Computed values

Sr$_{2}$Al$_{2}$SiO$_{7}$ (P2$_{1}$, no. 4) by DFT-r2SCAN => bulk modulus 106 GPa
Sc2HfIr3 (P4/mmm) by DFT-r2SCAN => bulk modulus 181 GPa
Ti$_{8}$C$_{3}$O$_{3}$N (R$\bar{3}$m, no. 166) by DFT-r2SCAN => bulk modulus 222 GPa
TeAsCl (P3m1, no. 156) by PBEsol+D3(BJ) => bulk modulus 42 GPa
Hf$_{6}$Al$_{3}$CN$_{2}$ (C2/m, no. 12) by PET-OMat-S (machine-learned potential) => bulk modulus 138 GPa
MgCo$_{6}$GaC$_{2}$ (Fm$\bar{3}$m, no. 225) by DFT-r2SCAN => bulk modulus 206 GPa
BaSrSiO$_{4}$ (P2$_{1}$2$_{1}$2$_{1}$, no. 19) by DFT-r2SCAN => bulk modulus 87 GPa
Pd19Tl5 (Pmmm) by DFT-r2SCAN => bulk modulus 154 GPa
Ce$_{3}$Ru$_{4}$Al$_{12}$ (P6$_{3}$/mmc, no. 194) by DFT-r2SCAN => bulk modulus 121 GPa
MgGa$_{2}$Se$_{4}$ (P$\bar{4}$2m, no. 111) by PET-OMAD-S (machine-learned potential) => bulk modulus 40 GPa
InGa$_{3}$S$_{2}$Se$_{4}$ (P1, no. 1) by SevenNet-0+D3(BJ) (machine-learned potential) => bulk modulus 36 GPa
FeNiB$_{2}$ (Amm2, no. 38) by DFT-r2SCAN => bulk modulus 262 GPa
C$_{26}$H$_{26}$O$_{8}$ (P$\bar{1}$, no. 2) by r2SCAN+rVV10 => bulk modulus 13 GPa
β-AgI (P6$_{3}$mc, no. 186) by DFT-PBEsol => bulk modulus 34 GPa [experiment: bulk modulus = 24 GPa (295 K)]
CsBr (R3m) by DFT-r2SCAN => bulk modulus 12 GPa [experiment: CsBr (Pm-3m): bulk modulus = 15.8 GPa (single crystal, 286 K, from single-crystal elastic constants)]
Pd5TlGe (P4/mmm) by DFT-r2SCAN => bulk modulus 152 GPa
YPtGe$_{2}$ (Immm, no. 71) by DFT-r2SCAN => bulk modulus 123 GPa
CdSnCl6 (P312) by DFT-PBEsol => bulk modulus 33 GPa
AuScSnS3 (Cmcm) by DFT-r2SCAN => bulk modulus 55 GPa
Ag$_{2}$Zn$_{3}$In$_{3}$ (R32, no. 155), using the Ag$_{2}$Zn$_{3}$Al$_{3}$ cell parameters by DFT-r2SCAN => bulk modulus 175 GPa
CsRbMgGeTe$_{4}$ (I222, no. 23) by r2SCAN+rVV10 => bulk modulus 20 GPa
Y2AuTe (Cmcm) by r2SCAN+rVV10 => bulk modulus 75 GPa
NaPr(SeO$_{4}$)$_{2}$ (P$\bar{1}$, no. 2) by DFT-r2SCAN => bulk modulus 57 GPa
BaCaGa$_{4}$O$_{8}$ (Imm2, no. 44) by DFT-r2SCAN => bulk modulus 92 GPa
LaInSe$_{2}$ (R$\bar{3}$m, no. 166) by DFT-PBEsol => bulk modulus 38 GPa
ScHf$_{4}$NbSi$_{4}$ (Pm, no. 6) by DFT-r2SCAN => bulk modulus 146 GPa
LaPtSb (F-43m) by DFT-r2SCAN => bulk modulus 92 GPa
Mg$_{2}$ZnN$_{2}$ (Ibca, no. 73) by DFT-r2SCAN => bulk modulus 129 GPa
purple plague (AuAl2) (Fm-3m) by DFT-r2SCAN => bulk modulus 119 GPa
MgCd$_{2}$BeSSe$_{3}$ (Pm, no. 6) by DFT-PBEsol => bulk modulus 55 GPa
LaYNi$_{2}$Si$_{2}$ (P$\bar{3}$m1, no. 164) by DFT-r2SCAN => bulk modulus 104 GPa
Cr2TiO5 (Cmcm) by r2SCAN+U => bulk modulus 191 GPa